Simulation summary

## Rb4WO5 (Cm)
r²SCAN results
ΔHf: -2.03 eV atom⁻¹

## B2TeO5 (C2)
r²SCAN results
theoretical density: 3.84 g/cm3
cohesive energy (E_coh): 5.56 eV atom⁻¹

## ScGaN2 (R-3m)
HSE06 results
theoretical minimum direct energy gap: 4.265 eV

## niobium oxide dibromide (C2)
r2SCAN+rVV10, at 0 K, by one route results
spontaneous polarization Ps: 20.5 μC cm⁻²

## KLi3U4O12 (Im-3)
r2SCAN+U results
max. atomic moment: 0.92 Bohr magnetons
magnetic polarization J: 0.00 T
energetic preference for ferromagnetism over the lowest-lying alternative ordering: -9 meV per magnetic atom

## Cs3AuCN2 (Pmmm)
r2SCAN+rVV10 results
remark: or more
hole effective mass in the heaviest direction: 50 m_e

## aluminum arsenide
GFN1-xTB (tight binding) results
volume: 21.7 Å3/atom
measured: volume = 22.67 Å³/atom (diffraction)

## Ba3CdTa2O9 (P-3m1)
HSE06 results
theoretical band gap: 5.16 eV

## AuI (P42/ncm)
r2SCAN+rVV10 results
theoretical density: 8.43 g/cm3
formation energy ΔEcp relative to the most competing phases: 4 meV/atom
cohesive energy (E_coh): 2.66 eV atom⁻¹
measured: density = 8.25 g/cm³ (tetragonal), cohesive energy = 501 kJ/mol (heats of formation)

## WCo2Ni (Ama2)
r²SCAN results
net magnetization: 0.00 μ_B/atom

## BeZnSn2As4 (I-4)
HSE06 results
theoretical band gap: 1.15 eV

## dolomite-type barium titanium borate
PBEsol results
net magnetization: 0.00 μ_B/atom

## Ac2CoVO6 (C2/m)
r²SCAN results
theoretical density: 8.80 g/cm3
cohesive energy (E_coh): 6.33 eV atom⁻¹

## ZrRuP (Pnma)
r²SCAN results
density of states within about 0.4 eV of the Fermi energy: 0.516 states/eV per atom

## NaMg2Pd2Pt (P4/mmm)
r²SCAN results
electrical resistivity of a square nanowire 8 nm wide at 300 K (r2SCAN): 16.2 μΩ cm

## CsRbTe (P4/nmm)
PBE results
theoretical density: 3.67 g/cm3
formation energy ΔEcp relative to the most competing phases: 23 meV/atom
cohesive energy (E_coh): 2.31 eV atom⁻¹

## Ca2ZnH6 (Fm-3m)
LDA results
theoretical density: 3.04 g/cm3

## Li2ThN2 (P-3)
r2SCAN+rVV10 results
hole effective mass in the heaviest direction: 1.09 m_e
energy separation to the next band at the valence band maximum: 0.09 eV
smallest vertical gap to the next band up among states near the conduction band edge: 0.00 eV
minimum VB1–VB2 splitting over states near the VBM: 0.07 eV
splitting between the spin-up and spin-down conduction band minima: 0.00 eV
energy separation between the VBM and the opposite-spin valence band edge: 0.00 eV

## CaLaReH6 (F-43m), temperature: 300, bands: hse06, carriers: holes, doping: 19
AMSET without the carriers' screening of phonons (r2SCAN's bands fitted to HSE06's, with spin-orbit coupling) results
hole mobility at 300 K (AMSET): 3 cm²/Vs
hole mobility μh at 300 K along the second-highest-mobility axis (AMSET): 3 cm²/Vs
polar optical phonon (POP) fraction of intrinsic hole scattering at 300 K: 99 %
polar optical phonon scattering rate of holes in the pure crystal at 300 K: 201.0 per ps
AMSET carrier mobility at a p-type doping level of 10¹⁹ cm⁻³ and T = 300 K: 2 cm²/Vs
AMSET electrical conductivity at 300 K for a hole concentration of 10¹⁹ cm⁻³: 4 S/cm

## VCr3N (P4/mmm)
r²SCAN results
max. atomic moment: 2.17 Bohr magnetons
magnetic polarization J: 0.33 T
abs((N_↑ − N_↓)/(N_↑ + N_↓)) at EF: 19 %

## (0001) LiBa3Pd6Ag2 surface (R-3m)
r²SCAN results
E_surf: 0.58 J m⁻²

## ScFe2Si2 (I4/mmm)
r²SCAN results
theoretical density: 4.92 g/cm3
cohesive energy (E_coh): 5.08 eV atom⁻¹
density of states at the Fermi level: 0.349 per eV per atom

## Y4GaAlSi6 (P-6m2)
r²SCAN results
α²F-weighted log-average phonon energy from r2SCAN: 15.2 meV
r2SCAN London penetration depth λL in the clean limit: 55 nm
ξ_clean (r²SCAN): 56 nm
spread of SC gap Δ(k) over the FS, r2SCAN: 32 %
electron–phonon coupling constant times mean square phonon energy in r2SCAN: 464 meV²

## VReO6 (R3)
r²SCAN results
volume: 12.2 Å3/atom

## anatase titanium dioxide, under 4.5 GPa pressure
LDA results
lowest zone-centre optic mode frequency (negative when imaginary): 159.0 cm⁻¹

## YTeSe (P4/nmm)
r2SCAN, for the best-conducting or the mean polarisation results
lowest plasmon energy (best-conducting or mean polarization): 2.11 eV

## TlCu3Se2 (P-3m1)
r²SCAN results
theoretical density: 6.08 g/cm3
cohesive energy (E_coh): 3.34 eV atom⁻¹

## NaAu2TaSe4 (P-42m)
r²SCAN results
volume: 32.9 Å3/atom

## Ti3Ru2Al (P4/mmm)
PBEsol results
ΔHf: -0.60 eV atom⁻¹

## copper(I) bromide-IV
HSE06+D3 results
net magnetization: 0.00 μ_B/atom

## Ca2CuN2 (I4/mmm)
r²SCAN results
volume: 15.4 Å3/atom

## ThUC2 (I41/amd)
r²SCAN results
shear modulus: 67 GPa
elastic modulus: 174 GPa